DFT results

| Compound | Space group | Case | experimental value | Theory | Remark | Result |
|---|---|---|---|---|---|---|
| CrRbSe₂ | R3m, No. 160 | - | - | DFT-r2SCAN | - | Rb RMS displacement per axis at 298 K 0.124 Å; Cr RMS displacement per axis at 298 K 0.083 Å; Se RMS displacement per axis at 298 K 0.089 Å |
| Sn₂IrY₂ | C2/m, No. 12 | - | - | DFT-r2SCAN | - | density 8.36 g cm⁻³; E_compound − E_competing phases -7 meV atom⁻¹; atomization energy per atom 5.25 eV per atom; DOS at the Fermi level 0.44 per eV per atom |
| bixbyite In₂O₃ | - | - | bulk modulus = 184 GPa (powder, synchrotron XRD in diamond anvil cell at room temperature) | DFT-r2SCAN | - | dω_max/dP 5.5 cm-1/GPa; Grüneisen constant of the highest-frequency vibration 1.49; minimum mode Grüneisen parameter for frequencies at or above 50 cm-1 -0.6; B0 169 GPa |
| Pt₅W | P4/mmm, No. 123 | - | - | MACE-MPA-0 (machine-learned potential) | - | elastic tensor component C44 72.87 GPa; Poisson's ratio from the Hill-averaged bulk and shear moduli 0.374; aggregate compressional wave velocity VP 4.179 km s⁻¹; transverse acoustic velocity vT in polycrystalline form 1.876 km s⁻¹; ΘD (elastic) 251.5 K |
| CsS2 | I-42d | - | - | r²SCAN+rVV10 shifted to the HSE06 gap | - | absorption threshold for vertical transitions at α = 1 μm⁻¹ 3.14 eV; computed absorption onset relative to the band gap 0.32 eV; absorption threshold for vertical transitions at α = 10 μm⁻¹ 3.75 eV; α_direct at λ = 589 nm 0.00 per μm; maximum theoretical PV efficiency for a 0.5-micrometer-thick absorber (direct absorption only) 3.5 % |
| BiSb₃ | R3̄m, No. 166 | - | - | r²SCAN+rVV10 | - | heat of formation 0.00 eV per atom |
| Co₂O₅P | C2/c, No. 15 | - | - | DFT-r2SCAN | - | heat of formation -1.77 eV per atom |
| rhombohedral MgTiO₃(0001) with a rhombohedral PtCoO₂(0001) overlayer | - | - | - | r²SCAN+rVV10 | - | minimum atom–atom distance between film and substrate 2.12 Å; interface dipole 2.77 eV |
| CrFeIr2 | P4/mmm | - | - | DFT-r2SCAN | - | modulus of the Cr atomic spin moment with SO coupling 2.67 μ_B; modulus of the Fe atomic spin moment with SO coupling 3.08 μ_B |
| AlInZnO₄ | Cmcm, No. 63 | Zn 2p3/2 core level | - | DFT-HSE06 | - | binding energy EB (E_VBM = 0) 1016.78 eV |
| Cr₀.₃₇₅W₀.₆₂₅Te₂ | P6₃/mmc, No. 194 | random substitutional alloy | - | r²SCAN+rVV10 | - | heat of formation -0.11 eV per atom |
| NiLu(010) surface | Pnma, No. 62 | 6.0 Å film | - | DFT-PBEsol | - | electron work function 3.79 eV |
| TlInF6 | R-3 | on the lattice of TlGaF6 | - | DFT-PBEsol | - | elastic tensor component C33 62.64 GPa; elastic tensor component C44 35.16 GPa; Poisson's ratio from the Hill-averaged bulk and shear moduli 0.347; aggregate compressional wave velocity VP 3.327 km s⁻¹; transverse acoustic velocity vT in polycrystalline form 1.609 km s⁻¹; ΘD (elastic) 225.8 K |
| Pt₃Co₃ReMn₂V₃ | P1̄, No. 2 | -0.75% biaxial strain in the (100) plane | - | DFT-PBEsol | doubtful | lattice parameter a 5.161 Å; lattice parameter b 5.185 Å; unit-cell parameter c 6.325 Å; density 13.59 g cm⁻³; mean distance to the closest neighbouring atom 2.557 Å; minimum distance from Co to its nearest neighbors 2.546 Å |
| MgSb₄Se₇ | C2/m, No. 12 | electrons as charge carriers | - | r²SCAN + spin-orbit coupling | The undoped crystal's own electrons and holes change the coefficient by 10 μV/K or more up to 10¹⁸ per cm³ at 600 K and up to 10¹⁹ at 900 K, and the second set's often at heavier doping and lower temperature too. Those values hang on the gap, and on giving electrons and holes the same relaxation time. r2SCAN usually makes a gap too narrow. HSE06 gives these bands a gap of 0.57 eV | maximum PF/τ at 300 K with a Seebeck coefficient of at least 100 μV/K in magnitude 2.5 ×10¹⁰ W/(m K² s); maximum PF/τ at 900 K with a Seebeck coefficient of at least 100 μV/K in magnitude 27 ×10¹⁰ W/(m K² s) |
| AlGa₃O₆ | R3̄, No. 148 | - | - | DFT-r2SCAN | - | phonon contribution to the Helmholtz free energy (T = 50 K) 77 meV atom⁻¹; phonon contribution to the Helmholtz free energy (T = 100 K) 76 meV atom⁻¹; phonon contribution to the Helmholtz free energy (T = 200 K) 71 meV atom⁻¹; phonon contribution to the Helmholtz free energy (T = 298 K) 59 meV atom⁻¹; phonon contribution to the Helmholtz free energy (T = 600 K) -12 meV atom⁻¹; phonon contribution to the Helmholtz free energy (T = 1000 K) -160 meV atom⁻¹ |